First-principles data

Calculations on Sc3Co2Ga in P4/mmm with SevenNet-l3i5 (machine-learned potential) (remark: without LO-TO splitting) yield a maximum zone-center phonon frequency (no LO-TO splitting) of 271 cm⁻¹.
Calculations on Sr2AgZn in P4/mmm with SG4 (remark: without LO-TO splitting) yield a maximum zone-center phonon frequency (no LO-TO splitting) of 122 cm⁻¹.
Calculations on MgZn2In2O6 in R3m (-1% equibiaxial strain in (11-20)) with DFT (r2SCAN) (remark: without LO-TO splitting) yield a maximum zone-center phonon frequency (no LO-TO splitting) of 716 cm⁻¹.
Calculations on Pd2AgSn8 in C2/m with PET-OMAD-S (machine-learned potential) (remark: without LO-TO splitting) yield a maximum zone-center phonon frequency (no LO-TO splitting) of 171 cm⁻¹.
Calculations on CaPtIrO6 in P-31c with DFT (r2SCAN) (remark: without LO-TO splitting) yield a maximum zone-center phonon frequency (no LO-TO splitting) of 687 cm⁻¹.
Calculations on CrAl12 in Im-3 with DFT (r2SCAN) (remark: without LO-TO splitting) yield a maximum zone-center phonon frequency (no LO-TO splitting) of 378 cm⁻¹.
Calculations on Zn3Sn2O7 in Cmc2_1 with DFT (r2SCAN) (remark: without LO-TO splitting) yield a maximum zone-center phonon frequency (no LO-TO splitting) of 691 cm⁻¹.
With HSEsol, we obtain for Zr6RuIn2 in P-62m (remark: without LO-TO splitting) a maximum zone-center phonon frequency (no LO-TO splitting) of 206 cm⁻¹.
With MACE-MPA-0 (machine-learned potential), we obtain for LaNiGa5 in P4/mmm (remark: without LO-TO splitting) a maximum zone-center phonon frequency (no LO-TO splitting) of 215 cm⁻¹.
With DFT (PBEsol), we obtain for SrMg2Bi2 in I4/mmm (-2% equibiaxial strain in (001)) (remark: without LO-TO splitting) a maximum zone-center phonon frequency (no LO-TO splitting) of 256 cm⁻¹.
With PET-OMat-S+D3(BJ) (machine-learned potential), we obtain for In2Al3GaAs4P2 in Cm (at 2 GPa) (remark: without LO-TO splitting) a maximum zone-center phonon frequency (no LO-TO splitting) of 404 cm⁻¹.
With r2SCAN+U, we obtain for Ba2MnUO6 in Fm-3m (remark: has imaginary modes; without LO-TO splitting) a maximum zone-center phonon frequency (no LO-TO splitting) of 705 cm⁻¹.
Calculations on InBr2 in Pnna with r2SCAN+rVV10 (remark: without LO-TO splitting) yield a maximum zone-center phonon frequency (no LO-TO splitting) of 239 cm⁻¹.
Measurements on Cs2AgBiBr6 (Fm-3m) find a highest zone-centre phonon of 177 cm⁻¹ (by Raman spectroscopy, on a single crystal). Calculations on Cs2AgBiBr6 in Fm-3m with PBEsol, harmonic, on the crystal relaxed again in that (remark: without LO-TO splitting) yield a maximum zone-center phonon frequency (no LO-TO splitting) of 175 cm⁻¹.
With hybrid DFT (HSE06), we obtain for alpha-YC2 (ε_[110] = -1%, uniaxial) (remark: without LO-TO splitting) a maximum zone-center phonon frequency (no LO-TO splitting) of 1719 cm⁻¹.
Calculations on Nb2MoZn in P4/mmm with MACE-MPA-0 (machine-learned potential) (remark: without LO-TO splitting) yield a maximum zone-center phonon frequency (no LO-TO splitting) of 185 cm⁻¹.
With DFT (r2SCAN), we obtain for D03 Fe3Co in Fm-3m (remark: without LO-TO splitting) a maximum zone-center phonon frequency (no LO-TO splitting) of 311 cm⁻¹.
Calculations on CaSn(PO4)2 in C2/c with DFT (r2SCAN) (remark: without LO-TO splitting) yield a maximum zone-center phonon frequency (no LO-TO splitting) of 1214 cm⁻¹.
With r2SCAN+U, we obtain for CuCoGaO4 in Imma (remark: without LO-TO splitting) a maximum zone-center phonon frequency (no LO-TO splitting) of 669 cm⁻¹.
With DFT (r2SCAN), we obtain for InNb2O6 in C2/m (remark: has imaginary modes; without LO-TO splitting) a maximum zone-center phonon frequency (no LO-TO splitting) of 705 cm⁻¹.
With DFT (PBEsol), we obtain for CsCuAs in C2/m (remark: without LO-TO splitting) a maximum zone-center phonon frequency (no LO-TO splitting) of 309 cm⁻¹.
In the lab, unstrained KAuSe2 (P4/mbm) shows a highest zone-centre phonon of 231 cm⁻¹ (far-infrared absorption). With DFT (r2SCAN), we obtain for KAuSe2 in P4/mbm (-3% equibiaxial strain in (100)) (remark: without LO-TO splitting) a maximum zone-center phonon frequency (no LO-TO splitting) of 233 cm⁻¹.
Calculations on Ba2SnS4 in Ama2 with DFT (r2SCAN) (remark: without LO-TO splitting) yield a maximum zone-center phonon frequency (no LO-TO splitting) of 347 cm⁻¹.
Calculations on AgNbO3 in Pm-3m with DFT (r2SCAN) (remark: has imaginary modes; without LO-TO splitting) yield a maximum zone-center phonon frequency (no LO-TO splitting) of 500 cm⁻¹.